HSE06 hybrid DFT predicts that the neutral point defect Cu(Al) in TiIrCuAl in F-43m (32-atom cell) has an electronic DOS in a window of about ±0.4 eV centered on the Fermi energy of 0.537 states/eV per atom. r2SCAN meta-GGA gives Sc2HfRh3Ge3 in Amm2 a Hf NQCC (absolute value) of 227 MHz and a highest NQR transition frequency for Hf of 47.5 MHz. r²SCAN+D3(BJ) gives bulk Janus 2H-MoSSe a calculated E_gap of 0.91 eV. In experiments on MoSSe (Janus 1H monolayer, P3m1), the optical gap is 1.75 eV (monolayer, 77 K, photoluminescence). r2SCAN meta-GGA gives Y2Pt6Si in C2/m an average Bader volume per Y atom of 13.7 Å3, an average Bader volume per Pt atom of 20.6 Å3 and an average Bader volume per Si atom of 8.2 Å3. r2SCAN meta-GGA predicts that Cs2RbGdF6 in P2_1/c has a net magnetic moment μ of 0.70 Bohr magnetons per atom. HSE06 hybrid DFT predicts that FeInIrO6 in P-31c has a maximum magnitude of the atomic-sphere moment μ(Fe) of 4.08 μ_B, a maximum magnitude of the atomic-sphere moment μ(Ir) of 1.15 μ_B and a maximum magnitude of the atomic-sphere moment μ(O) of 0.21 μ_B. r²SCAN+rVV10 predicts that Ba12FeSi3S20 in Pm (at 300 K) has a frequency at 50% cumulative lattice thermal conductivity for 100 nm grains of 35 cm⁻¹ and a frequency at 90% cumulative lattice thermal conductivity for 100 nm grains of 72 cm⁻¹. HSE06 + SOC gives BaCu2P4 in Fddd a thermoelectric power of the undoped crystal at 300 K with density-of-states scattering of 8 μV/K, a thermoelectric power of the undoped crystal at 600 K with density-of-states scattering of 10 μV/K and a thermoelectric power of the undoped crystal at 900 K with density-of-states scattering of 6 μV/K.